| formula | space group | system | method | remark | result | lab value |
|---|---|---|---|---|---|---|
| Ag2NiO2 | C2/m | - | r²SCAN | - | ε2^inter(0.5 eV) 27; ε2^inter(0.75 eV) 21; ε2^inter(1 eV) 16; ε2^inter(1.25 eV) 10; ε2^inter(1.5 eV) 8.6; ε2^inter(2 eV) 8.5 | - |
| Ga3AlPAs3 | Pmm2 | - | HSE | - | formation energy from the elements -0.52 eV atom⁻¹ | - |
| Se1 Te1 Zn2 | I-42d | Seᵢ, optimal growth conditions for forming the defect | r2SCAN+rVV10 with HSE06 band edges | further charges may be stable | formation energy (charge +2, Fermi level at VBM) 2.11 eV; formation energy (charge +1, Fermi level at VBM) 2.28 eV; formation energy (charge 0, Fermi level at VBM) 2.45 eV; formation energy (charge -2, Fermi level at VBM) 7.20 eV | - |
| Ag3 Al2 In1 Y6 | Immm | fixed Mg₃Y₆Al₂In cell | vdW-DF2 | - | calculated Eg 0.00 eV | - |
| C5 Ca4 Co3 | P-1 | - | r²SCAN | - | calculated Eg 0.36 eV | - |
| cubic diamond (C) | - | B_C–As_C | HSE | - | association energy for (As_C-B_C)× formed from As_C• + B_C′ (energy released on pairing) 0.97 eV | - |
| Ir1 P1 Ti1 | P31m | - | r²SCAN | - | lattice parameter a 6.235 Å; c 3.738 Å | - |
| Sc3 Se6 Y2 | C2/m | - | r²SCAN | - | lightness (L*) 38; a* value 5; b* -21; C*ab 22 | - |
| Nb4 Ta1 (001) | I4/m | 8.2 Å thick film | HSE | - | calculated Eg 0.00 eV | - |
| Ag1 F4 Na2 | P2₁/c | - | r²SCAN | - | electron m* at 28° relative to [101] 9.6 m0 | - |
| Ag2 Ga1 Zn8 (100) | C2/m | 6.7 Å thick film | HSE | doubtful: it includes the strain energy of another functional's geometry | surface energy 0.91 J m-2 | - |
| Mo1 W3 | Pm-3n | - | PET-OMAD-S (machine-learned potential) | - | longitudinal wave velocity of the polycrystalline aggregate 5.235 km s⁻¹; transverse sound velocity vt of the polycrystalline aggregate 2.748 km s⁻¹; elastic-constant Debye temperature TD 364.4 K | - |
| K2 Mn1 S2 | Ibam | T/K = 300 | r2SCAN+rVV10 | - | lattice thermal conductivity along the a axis 1.8 W m-1 K-1; LTC along the b-axis 1.2 W m-1 K-1; κph ∥ c 2.9 W m-1 K-1 | - |
| Ca1 Ga3 Pt1 | Cmcm | - | r²SCAN | - | width of the hyperbolic region 0.00 eV; average interband ε₂ between 800 and 2500 nm 38 | - |
| Au1 Cu1 Fe1 Pt1 | I-4m2 | - | r²SCAN | - | lattice parameter a 3.957 Å; c 7.278 Å; calculated density 14.90 g/cc; average distance from each atom to its closest neighbor 2.688 Å; average distance d_avg from Au to the 12 nearest atoms 2.725 Å | - |
| cubic perovskite KTaO₃ | - | - | r²SCAN | - | E_hull 0.0 meV atom⁻¹; atomization energy per atom 6.39 eV atom⁻¹; calculated density 7.00 g/cc; E_form (SOC) -2.924 eV atom⁻¹ | density 7.012 g/cm³ (cubic perovskite), formation enthalpy -1408 kJ/mol (perovskite, powder, calorimetry) |